Calculated properties

r²SCAN predicts that orthorhombic TaMnAl (Imma) has a G of 128 GPa, a tensile modulus of 298 GPa, a lateral contraction ratio ν of 0.17, a mass density of 9.72 g/cm3, a K of 149 GPa and an A_U of 0.01.
PBEsol gives monoclinic Ca2CrSbO6 (C2/m) (all spins aligned parallel) a maximum spin magnetic moment on a single atom of 2.717 μB. In the lab, Ca2CrSbO6 (P21/c) shows an ordered moment of 2.564 μB (for Cr, 2 K, neutron powder diffraction).
LDA predicts that rhombohedral SiSn (R-3m) has a volume per atom of 25.6 Å^3/atom.
r²SCAN+SOC predicts that orthorhombic BaYCuSeS2 (Cmcm) has an electrical conductivity per relaxation time σ/τ of the undoped material at 900 K of 0.0017 ×10¹⁸ per Ω m s.
r²SCAN predicts that HfCu2Ga2 (P4/nmm) has a density of states at the Fermi level of 0.36 per eV per atom.
r²SCAN gives tetragonal Sr3V2MoO9 (P4/mmm) a mass density of 5.68 g/cm3, a formation energy ΔE_cp relative to the most competing phases of 15 meV atom⁻¹, an atomisation energy per atom of 5.98 eV/atom and a DOS at the Fermi level of 0.27 per eV per atom.
CHGNet 0.3.0 (machine-learned potential) predicts that TiAl3-type TaPd3 (-1.5% equibiaxial strain in (001)) has an E_strain of 2.845 meV atom⁻¹ and an average in-plane stress (tensile positive) of -2.317 GPa.
r²SCAN+SOC gives p-type transport in monoclinic ScAs3S6 (P2_1/m) (remark: The undoped crystal's own electrons and holes change the coefficient by 10 μV/K or more up to 10¹⁸ per cm³ at 600 K and up to 10¹⁹ at 900 K, and the second set's often at heavier doping and lower temperature too. Those values, of which some even have their sign reversed, hang on the gap, and on giving electrons and holes the same relaxation time. r2SCAN usually makes a gap too narrow. HSE06 gives these bands a gap of 1.25 eV) a Seebeck coefficient (1e+18 cm⁻³ doping, 300 K) of 558 μV K⁻¹, a Seebeck coefficient (1e+19 cm⁻³ doping, 300 K) of 360 μV K⁻¹, a Seebeck coefficient (1e+20 cm⁻³ doping, 300 K) of 169 μV K⁻¹ and a Seebeck coefficient (1e+21 cm⁻³ doping, 300 K) of 12 μV K⁻¹.
r²SCAN gives orthorhombic Y3NiZn (Fmmm) a net spin moment of 0.00 μ_B/atom.
r²SCAN gives trigonal Zr10Si7 (P-31m) a resistivity × MFP, worst axis of 46.2 ×10⁻¹⁶ Ω m².
r²SCAN gives monoclinic K2UOs3O12 (C2) a formation enthalpy of -1.80 eV/atom.
AM05 gives monoclinic PtPbS2Se (C2/m) (remark: doubtful: it includes the strain energy of another functional's geometry) a formation enthalpy of -0.08 eV/atom.